First-principles data

Calculations on amorphous Se-Sb-As-Te (29 at.% Sb, 21 at.% As and 18 at.% Te, balance Se) with r2SCAN+rVV10 (remark: a learned potential made the glass) yield a density of 5.341 g/cm³, a Young's modulus of 20.295 GPa, a mean coordination of 2.627, a mean bond length of 2.669 Å and a formation energy of -0.047 eV/atom.
With r2SCAN+rVV10, we obtain for amorphous SiAlON (39.7 at.% Si, 3 at.% Al, 4 at.% O and 53.3 at.% N) (remark: a learned potential made the glass) a density of 3.02 g/cm³.
With r2SCAN+rVV10, we obtain for SiO(SO₃) (space group Pmc2₁) a density of 2.30 g/cm³, an energy above competing phases of 145 meV/atom and a cohesive energy of 5.14 eV/atom.
Calculations on amorphous SiMgON (35.9 at.% Si, 4.9 at.% Mg, 24.3 at.% O and 34.9 at.% N) with r2SCAN+rVV10 (remark: a learned potential made the glass) yield a density of 2.887 g/cm³, a Young's modulus of 180.460 GPa, a mean coordination of the cations of 4.096, a mean bond length of 1.760 Å and a formation energy of -1.779 eV/atom.
With r²SCAN, we obtain for V₂GaSn (space group P4/mmm) a density of 7.23 g/cm³, an energy above competing phases of 141 meV/atom, a cohesive energy of 3.93 eV/atom and a states at Fermi level of 0.50 per eV per atom.
With r²SCAN, we obtain for Th (space group Fm-3m) (no spin) a density of 12.04 g/cm³, a cohesive energy of 5.94 eV/atom and a states at Fermi level of 1.155 per eV per atom. Measurements on Th (Fm-3m) find a cohesive energy of 598.3 kJ/mol (atomisation enthalpy at 298 K). Measurements on Th (α, face-centred cubic, Fm-3m) find a density of 11.72 g/cm³ (298 K).
Calculations on Bi2O2Se (space group C2/c) with r2SCAN+rVV10 yield a density of 8.93 g/cm³.
Calculations on W2RuAl3 (space group P63/mmc) with r²SCAN yield a density of 10.62 g/cm³, a mean distance to the nearest neighbour of 2.529 Å, a lattice constant a of 5.071 Å, a lattice constant c of 7.716 Å and a mean distance from the W site to its 16 nearest neighbours of 2.937 Å.
With r²SCAN, we obtain for Ba3Ti3O6(BO3)2 (space group P31m) a density of 4.95 g/cm³, an energy above competing phases of 12 meV/atom and a cohesive energy of 6.55 eV/atom.
With r2SCAN+rVV10, we obtain for amorphous ITO (In:Sn = 53:47) (remark: a learned potential made the glass) a density of 6.711 g/cm³, a Young's modulus of 113.800 GPa, a mean coordination of the cations of 5.775, a mean bond length of 2.117 Å and a formation energy of -1.768 eV/atom.
Calculations on PtPdSi₄ (space group P4/mmm) with GGA-PBEsol yield a density of 7.208 g/cm³, a mean distance to the nearest neighbour of 2.488 Å, a lattice constant a of 4.096 Å, a lattice constant c of 5.683 Å and a mean distance from the Si site to its 4 nearest neighbours of 2.493 Å.
Calculations on TlGe₃SbTe₅ (space group R3m) with r2SCAN+rVV10 yield a density of 6.69 g/cm³, an energy above competing phases of 26 meV/atom and a cohesive energy of 3.10 eV/atom.
With r²SCAN, we obtain for YMoN2 (space group P4/mmm) a density of 6.89 g/cm³, a cohesive energy of 6.03 eV/atom and a states at Fermi level of 0.329 per eV per atom.
Calculations on TaVO₄ (space group I4₁md) with r²SCAN yield a density of 7.42 g/cm³ and a cohesive energy of 6.94 eV/atom.
Calculations on MnOCl (space group P2₁/m) with r2SCAN+rVV10 yield a density of 3.59 g/cm³, an energy above competing phases of 57 meV/atom and a cohesive energy of 4.36 eV/atom.
Calculations on Tl₂ZnTe₂ (space group Ibam) with r²SCAN yield a density of 7.11 g/cm³ and a cohesive energy of 2.44 eV/atom.
With rev-vdW-DF2, we obtain for BiTeI (space group P3m1) a density of 6.70 g/cm³ and an energy above competing phases of -29 meV/atom. In experiments on it, the density is 6.91 g/cm³.
With r2SCAN+U+rVV10, we obtain for NiNbF₈ (space group P2₁2₁2) a density of 4.29 g/cm³ and an energy above competing phases of 29 meV/atom.
Calculations on Pb4Fe3O8Br (space group P4/mmm) with r2SCAN+U yield a density of 8.25 g/cm³.
With rev-vdW-DF2, we obtain for SbSiTe3 (space group R-3) a density of 5.49 g/cm³ and an energy above competing phases of -29 meV/atom.
Calculations on TmMn2O6 (space group P-31m) with r²SCAN yield a density of 6.36 g/cm³, an energy above competing phases of 71 meV/atom and a states at Fermi level of 0.62 per eV per atom.
With a learned potential, we obtain for amorphous LaSiYON (19.3 at.% La, 16.1 at.% Si, 4.8 at.% Y, 43.1 at.% O and 16.8 at.% N) a density of 5.027 g/cm³, a number density of 67.578 atoms/nm³ and a mean coordination of the cations of 5.763.
Calculations on amorphous hafnium aluminum silicon oxide (Al/(Hf+Al+Si) = 0.19, Si/(Hf+Al+Si) = 0.07) with r2SCAN+rVV10 (remark: a learned potential made the glass) yield a density of 8.18 g/cm³.
With r2SCAN+rVV10, we obtain for KrF2 (space group P212121) a density of 3.45 g/cm³, an energy above competing phases of 42 meV/atom and a cohesive energy of 0.70 eV/atom. Experiment gives KrF2 (solid) a density of 3.22 g/cm³.
With r2SCAN+U, we obtain for CoRuBO₅ (space group C2/c) a density of 5.43 g/cm³ and an energy above competing phases of 101 meV/atom.
Calculations on SrMgPd (space group Pnma) with r²SCAN yield a density of 4.84 g/cm³, an energy above competing phases of -23 meV/atom, a cohesive energy of 3.07 eV/atom and a states at Fermi level of 0.40 per eV per atom.
Calculations on FrKNaP (space group P-3m1) with HSE yield a density of 3.289 g/cm³, a mean distance to the nearest neighbour of 3.262 Å, a lattice constant a of 5.156 Å and a mean distance from the P site to its 10 nearest neighbours of 3.379 Å.
With GGA-PBEsol, we obtain for Ru₃Co₂Ag₅ (space group R-3m) a density of 10.88 g/cm³, a mean distance to the nearest neighbour of 2.613 Å, a lattice constant a of 4.344 Å, a lattice constant c of 26.92 Å and a mean distance from the Ag site to its first shell of neighbours of 2.763 Å.
With r²SCAN, we obtain for Cu₃IrO₅ (space group P-1) a density of 7.72 g/cm³, an energy above competing phases of 198 meV/atom and a cohesive energy of 4.30 eV/atom.
Calculations on Ge₃S₂Se₄ (space group P3m1) with r2SCAN+D3(BJ) yield a density of 5.057 g/cm³, a mean distance to the nearest neighbour of 2.496 Å, a lattice constant a of 3.533 Å, a lattice constant c of 18.16 Å and a mean distance from the Ge site to its 6 nearest neighbours of 2.505 Å.
With HSE, we obtain for AgAlO₂ (space group Pna2₁) a density of 5.392 g/cm³, a mean distance to the nearest neighbour of 1.910 Å, a lattice constant a of 5.451 Å, a lattice constant b of 6.975 Å, a lattice constant c of 5.405 Å and a mean distance from the Ag site to its 4 nearest neighbours of 2.413 Å. In experiments on it, a = 5.431, b = 6.98, c = 5.375 Å (diffraction, on the paper's own axes).
With r²SCAN, we obtain for Ba5Sn2O9 (space group C2) a density of 6.48 g/cm³, an energy above competing phases of 10 meV/atom and a cohesive energy of 5.26 eV/atom.